DFT results

1. PbSb2O6-type SrSb2O6 in P-31m: PBE0@PBE calculated minimum direct band gap 5.673 eV
2. Na3AgAu2Bi2 in C2/m: r2SCAN+rVV10 total magnetic moment per atom 0.00 μB per atom
3. InCl in P63mc: GW (G₀W₀@r2SCAN) calculated band gap 3.62 eV
4. BaAlGeH in P3m1, +1% (0001) biaxial strain: r2SCAN E_strain 1.696 meV/atom, mean biaxial stress (tension positive) 1.363 GPa
5. TaMo2Pt in P4_2/mmc: PBEsol average volume per atom 15.8 Å3/atom
6. MoRuN in P4/nmm, constrained to the TaRuN lattice: PBEsol near-Fermi-level density of states (DOS, window half-width ≈ 0.2 eV) 0.871 states/eV per atom, ħω_p (directional average) 5.490 eV, free-carrier plasma energy in the ab plane 6.306 eV, bare c-axis plasma frequency ωp,c 3.298 eV, bulk resistivity × MFP, directional mean 6.785 10⁻¹⁶ Ω m², basal-plane ρλ 5.333 10⁻¹⁶ Ω m²
7. Heusler Pd2HfAl in Fm-3m: a learned potential, harmonic, on a structure that the potential relaxed and DFT didn't lowest Γ-point optical phonon frequency from a machine-learned potential (negative if imaginary) 80 1/cm, MLIP highest zone-center phonon frequency without the non-analytical correction 241 1/cm, lowest cell-doubling zone-boundary phonon frequency (MLIP, imaginary modes shown as negative) 32 1/cm, wavenumber of the largest imaginary mode from a machine-learned force field (written as negative, 0 if absent) 0 1/cm, highest phonon frequency from a machine-learned interatomic potential 265 1/cm, first moment of the normalised phonon DOS from a machine-learned potential 136 1/cm
8. In2GaAsSb2 in I-4m2, on the lattice of In2AlAsSb2: r2SCAN calculated band gap 0.00 eV
9. Rb4LiGaO4 in I222: HSE06 calculated min. direct gap 4.48 eV
10. (0001) Ho5Ir3 surface in P6_3/mcm: r2SCAN E_surf 1.06 J/m^2
11. BaYMn2O5 in P4/nmm: r2SCAN+U theoretical density 5.86 g cm⁻³, E_hull (compound itself excluded from the hull) -9 meV/atom, density of states at the Fermi level 0.07 per eV per atom
12. K2ThAs2 in P-3m1: PBE average volume per atom 40.9 Å3/atom
13. Zn2MoO4F2 in C2: r2SCAN+rVV10 theoretical density 5.63 g cm⁻³, E_hull (compound itself excluded from the hull) 53 meV/atom, cohesive energy per atom 4.68 eV per atom
14. Li in Im-3m: r2SCAN near-Fermi-level density of states (DOS, window half-width ≈ 0.4 eV) 0.445 states/eV per atom
15. Lu3InC in Pm-3m: r2SCAN B0 94 GPa
16. HfBe2 in P6/mmm: r2SCAN shear elastic modulus 110.8 GPa, elastic modulus 259 GPa
17. LaYF6 in P-6, temperature: 300: Boltzmann equation in PET-MAD, on a structure that the potential relaxed and DFT didn't MLIP-BTE ⟨κ_lat⟩ at 300 K 4.38 W m⁻¹ K⁻¹, largest eigenvalue of the κl tensor at 300 K (MLIP + BTE) 5.85 W m⁻¹ K⁻¹, smallest eigenvalue of κ_lat (ML potential, phonon BTE, T = 300 K) 3.64 W m⁻¹ K⁻¹, ratio of κL along the most conductive direction to that along the least conductive at 300 K (Boltzmann transport, ML interatomic potential) 1.61, direction-averaged LTC in the isotopically pure limit at 300 K (MLP-based phonon BTE) 4.38 W m⁻¹ K⁻¹, avg. phonon linewidth/frequency (300 K, BTE, ML potential) 3.1 %
18. ordered Ta0.5Nb0.5P in P4/mmm: r2SCAN theoretical density 8.638 g cm⁻³, mean NN distance 2.526 Å, a-axis length 3.575 Å, cell parameter along the c axis 5.052 Å, avg. NN distance at the P site (6 neighbors) 2.527 Å
19. K2Mn2VS4 in Ibam: r2SCAN+rVV10 maximum local moment m_max 3.75 Bohr magnetons, saturation magnetisation μ_0M_s 0.00 T
20. WMoSe2S2 in P-6m2, 2:2 superlattice: GW (G₀W₀@PBE) calculated band gap 1.07 eV [expt.: WMoSe2S2 (alloy, P63/mmc): optical gap = 1.74 eV (nanostructure, UV-Vis absorbance)]
21. GeAs4S4 in I4_1/a: r2SCAN+rVV10 theoretical density 3.82 g cm⁻³, E_hull (compound itself excluded from the hull) 61 meV/atom, cohesive energy per atom 3.32 eV per atom
22. BaReO3 in P63/mmc: PBEsol near-Fermi-level density of states (DOS, window half-width ≈ 0.4 eV) 0.476 states/eV per atom
23. ThOs2Si2 in I4/mmm, NM calculation: r2SCAN theoretical density 12.75 g cm⁻³, cohesive energy per atom 7.13 eV per atom, density of states at the Fermi level 0.492 per eV per atom
24. YSc2S4 in Cmcm: r2SCAN+rVV10 total magnetic moment per atom 0.00 μB per atom
25. LaCrN2 in P4/nmm: PBE total magnetic moment per atom 0.00 μB per atom
26. Sc4N2S3 in C2/m: r2SCAN theoretical density 3.22 g cm⁻³, E_hull (compound itself excluded from the hull) 42 meV/atom, cohesive energy per atom 5.97 eV per atom
27. SrTa2V2O11 in Cm: r2SCAN average volume per atom 14.8 Å3/atom
28. Rb2Pt3S4 in Fmmm: PBE theoretical density 6.14 g cm⁻³, E_hull (compound itself excluded from the hull) -12 meV/atom, cohesive energy per atom 4.11 eV per atom
29. GaBP2 in P-4m2: SevenNet-l3i5 (machine-learned potential) (remark: without LO-TO splitting) top zone-centre optical mode 682 1/cm
30. Rb3Lu(PO4)2 in P-3m1: r2SCAN average volume per atom 15.9 Å3/atom
31. Y2In5Ge in Pmmm: PBEsol with the coupling to phonons γ 9.62 mJ/(mol K²)
32. beta-brass (CuZn) in Pm-3m: PBEsol electron-phonon resistivity at 300 K 4.4 μΩ cm [expt.: resistivity = 6 μΩ cm (298 K)]